Sc₂Pt₄GaAl (space group P3̄m1)
functional: r²SCAN
states at Fermi level with spin-orbit coupling: 0.56 per eV per atom

FeOCl-type titanium nitride bromide
functional: r2SCAN+rVV10
elastic constant (C11): 197 GPa
elastic constant (C12): 56.8 GPa
elastic constant (C13): 11.5 GPa
elastic constant (C22): 201 GPa
elastic constant (C23): 15.3 GPa
elastic constant (C33): 35.4 GPa

Hf₂Zr₃Se₄Te₆ (space group Cm), -1.5% uniaxial strain along [100]
functional: rev-vdW-DF2
density of states within about 0.4 eV of the Fermi level: 0.286 states/eV per atom
energy relative to the unstrained cell: 1.134 meV/atom
uniaxial stress, positive in tension: -0.861 GPa

LaYTa₂O₈ (space group Cm), 1 + 1 superlattice
functional: HSE
mean distance from La to its 9 nearest neighbours: 2.626 Å
mean distance from Y to its 9 nearest neighbours: 2.586 Å

In₃AsP₂ (space group Cc), at 300 K
functional: r2SCAN+rVV10
median free path (heat carriers): 790 nm
median speed (heat carriers): 2.4 km/s
median lifetime (heat carriers): 320 ps

ZrTaNbIr (space group F4̄3m)
functional: r²SCAN
mean Bader basin volume (Zr): 13.1 Å³
mean Bader basin volume (Ta): 15.9 Å³
mean Bader basin volume (Nb): 17.1 Å³
mean Bader basin volume (Ir): 23.8 Å³

Ba₂ZnSc(BO₃)₃ (space group P1̄)
functional: r²SCAN
energy above hull: 0.0 meV/atom
cohesive energy: 6.30 eV/atom
density: 4.49 g/cm³

ScSbSe₃ (space group R3m), antisite selenium on the antimony sublattice (Se_Sb), in the growth that favours it most
functional: r2SCAN+rVV10 with HSE06 band edges
remark: further charges may be stable
formation energy with Fermi level at valence band top (charge +1): 1.07 eV
formation energy with Fermi level at valence band top (charge 0): 0.93 eV
formation energy with Fermi level at valence band top (charge -1): 0.94 eV
formation energy with Fermi level at valence band top (charge -3): 1.31 eV

LuSbS (space group I4/mmm), on the lattice of LuSbSe
functional: MACE-MPA-0 (machine-learned potential)
lowest optical phonon at the zone centre (negative if imaginary): -32.68 cm⁻¹

BaRh₂Ge₄S₆ (space group Pbca), self-trapped hole polaron
functional: r²SCAN
remark: no self-trapped carrier was found
trapping energy: 0.00 eV

aluminium thiophosphate (space group I4̄)
functional: diffusion Monte Carlo on cohesion (with LDA's fixed nodes)
cohesive energy by diffusion Monte Carlo: 3.83 eV per atom

KNaCeSe3 (space group P21/m)
functional: r2SCAN+rVV10
mean Bader charge (K): 0.79 e
mean Bader charge (Na): 0.86 e
mean Bader charge (Ce): 1.85 e
mean Bader charge (Se): -1.17 e

Pt2Cu2Al (space group R-3m), Au substituting for Pt, 1 in 14
functional: GGA-PBEsol
substitution energy: 0.30 eV

Rh2GaP (space group P21/c)
functional: r²SCAN
volume: 14.5 Å³ per atom

Cs₂NaInP₂ (space group Ibam)
functional: r2SCAN+rVV10
electron mass (along a): 0.41 m_e
electron mass (along c): 0.60 m_e
electron mass (along b): 1.5 m_e

ordered AlSb₀.₅P₀.₅ (space group I4̄2d)
functional: HSE06+SOC
undoped Seebeck coefficient (a, 900 K): -441 μV/K
undoped Seebeck coefficient (c, 900 K): -86 μV/K

V₅Ge₃ (space group P6₃/mcm)
functional: r²SCAN
remark: doubtful
net moment: 0.29 μB per atom

GaTi5S8 (space group Cm)
functional: r²SCAN
mean Bader charge (Ga): 0.69 e
mean Bader charge (Ti): 1.70 e
mean Bader charge (S): -1.15 e

MnFe₂Ge (space group P4/mmm)
functional: GGA-PBEsol
energy of formation: -0.14 eV per atom

LuPtSi (space group Pnma)
functional: r²SCAN
field gradient Vzz (Lu): 0.88 ×10²¹ V/m²
quadrupole coupling size (Lu): 74.3 MHz
highest NQR line (Lu): 15.9 MHz
field gradient Vzz (Si): 2.51 ×10²¹ V/m²
field gradient's asymmetry (Si): 0.19

HgZn₂S₃ (space group Fdd2), neutral zinc vacancy defect (Vac_Zn), site 8a at 0 0 1.0, Zn-rich
functional: r²SCAN
defect formation energy: 3.81 eV

CsSeF₆ (space group R3̄m)
functional: r²SCAN
energy of formation: -2.09 eV per atom

Pb₄Ti₃TeO₁₃ (space group R3m)
functional: r2SCAN+U
energy of formation: -2.22 eV per atom

BaCrIO₆ (space group P312)
functional: r²SCAN
mean spins with what they induce (Cr): 3 μB

Pa₂O₄Te (space group R3̄m)
functional: HSE
calculated band gap: 0.58 eV

CuMnSeTe (space group Cm), neutral selenium vacancy defect (Vac_Se), 32-atom cell
functional: HSE
density of states within about 0.4 eV of the Fermi level: 0.384 states/eV per atom
spin polarisation near the Fermi level: 2.07 %
net spin moment of the cell: 0.429 μB
largest spin moment on one atom: 4.538 μB

Cs5AgSb2 (space group R-3m)
functional: r2SCAN+rVV10 shifted to the HSE06 gap
calculated onset above band gap: 0.40 eV
onset of direct absorption at 10 per μm: 2.17 eV
direct absorption at 589 nm: 8.3 per μm
efficiency of an ideal solar cell 0.5 μm thick by direct absorption: 18.3 %

RbCdCl₂Br (space group P4/mmm)
functional: LDA
calculated band gap: 1.10 eV

Bi2SbSe4 (space group C2/m)
functional: r2SCAN+rVV10
states at the Fermi level: 0.28 per eV per atom

Ca₂CuFeO₃S (space group P4/nmm)
functional: HSE
calculated least direct gap: 2.55 eV

wurtzite lithium bromide, at 4.5 GPa
functional: GGA-PBEsol
volume: 21.0 Å³ per atom
measured: LiBr (Fm-3m) at ambient pressure: volume = 20.81 Å³/atom (diffraction)

LuBiO₃ (space group C2/c)
functional: r2SCAN+SOC
valence spin splitting: 0.00 meV
valence spin splitting coefficient α: 0.00 eV Å
conduction spin splitting: 0.00 meV
conduction spin splitting coefficient α: 0.00 eV Å